cubic double perovskite AlO6Sr2Ta, Ag(Ta) defect, site fraction 1/4
functional: HSE
remark: doubtful: it includes the strain energy of another functional's geometry
substitutional energy: 14.72 eV

monoclinic La2O7Sn2 (P21/m, no. 11)
functional: r2SCAN+rVV10
heat of formation: -2.59 eV atom⁻¹
observed: La2O7Sn2 (Fd-3m): formation enthalpy = -3091 kJ/mol, or -2.912 eV/atom (drop solution calorimetry with the oxides' enthalpies)

orthorhombic Pb2SSe2Zn (Imm2, no. 44)
functional: HISS+SOC
electron effective mass: 0.34 m0

monoclinic SiTe3Y4 (P2/c, no. 13)
functional: r2SCAN+rVV10
density of states at the Fermi level with spin-orbit coupling: 0.36 per eV per atom

a-Zr18.18Al18.18O63.64, Zr(Al) defect
functional: HSE
remark: this method missed its lab check; a learned potential made the glass
standard deviation over sites of the vertical charge transition level above the VBM, charge 0 to +1: 0.21 eV

tetragonal GaRhSr (P4/nmm, no. 129), +1.5% (001) biaxial strain, out-of-plane dimension fixed
functional: GGA-PBEsol
lowest zone-center optical phonon frequency (negative if imaginary): 91.15 cm-1

GeTe2Se2S6O18F6 (P-1)
functional: the Bethe-Salpeter equation (on r2SCAN's bands)
Bethe-Salpeter binding energy E_b of the first singlet exciton: 1.468 eV
first bright exciton energy above S_1: 0.000 meV
offset above S_1 of the lowest singlet exciton that is not optically dark: 0.000 meV
total oscillator strength f_tot of the first bright exciton: 0.22 per nm³
first bright exciton's oscillator strength in its most strongly absorbed polarisation: 0.7 per nm³
singlet–triplet energy gap ΔE_ST: 1570.9 meV

tetragonal AgPd2W (P4/mmm, no. 123)
functional: HSE
elastic stiffness coefficient c13: 130.8 GPa
elastic stiffness coefficient c33: 225.5 GPa
elastic stiffness coefficient c44: 85.64 GPa
Poisson's ratio (Hill): 0.316
speed of sound (longitudinal, polycrystalline): 4.519 km/s
transverse acoustic velocity v_T in polycrystalline form: 2.345 km/s